Computed values

inverse spinel MgGa2O4 [Imma] by HSE06 → calculated bandgap energy 4.55 eV
SrBe2As2 [P-3m1] by HSE06 → calculated bandgap energy 1.14 eV
Li2TlAlS4 [Pmn21] by HSE06 → calculated bandgap energy 2.66 eV
potassium antimony hexafluoride [P-31c] by HSE06 → calculated bandgap energy 8.04 eV
barium selenite [Fm-3m] by HSE06 → calculated bandgap energy 5.30 eV
NaRhS2 [P63/mmc] by HSE06 → calculated bandgap energy 2.00 eV
Cu2InGaO4 [R-3m] by HSE06 → calculated bandgap energy 1.88 eV
hexagonal gallium mononitride by TASK → calculated bandgap energy 3.14 eV [measured: band gap 3.44 eV (direct)]
CuGaGe2P4 [I-4] by HSE06 → calculated bandgap energy 1.36 eV
LaLuS3 [Cmcm] by r2SCAN → calculated bandgap energy 1.06 eV
MnVO4 [C2/m] by r2SCAN+U → calculated bandgap energy 1.39 eV
BaRhH2 [P4/mmm] by r2SCAN → calculated bandgap energy 0.00 eV
Sr2SbI3 [C2/m] by HSE06 → calculated bandgap energy 1.31 eV
lanthanum sulfofluoride [P4/nmm] by DD-r2SCANH with spin-orbit coupling → calculated bandgap energy 2.97 eV [measured: optical gap 2.8 eV (at an unstated temperature)]
PtUO4 [Immm] by HSE06 → calculated bandgap energy 1.72 eV
CaCo2O4 [Pm] by HSE06 → calculated bandgap energy 4.01 eV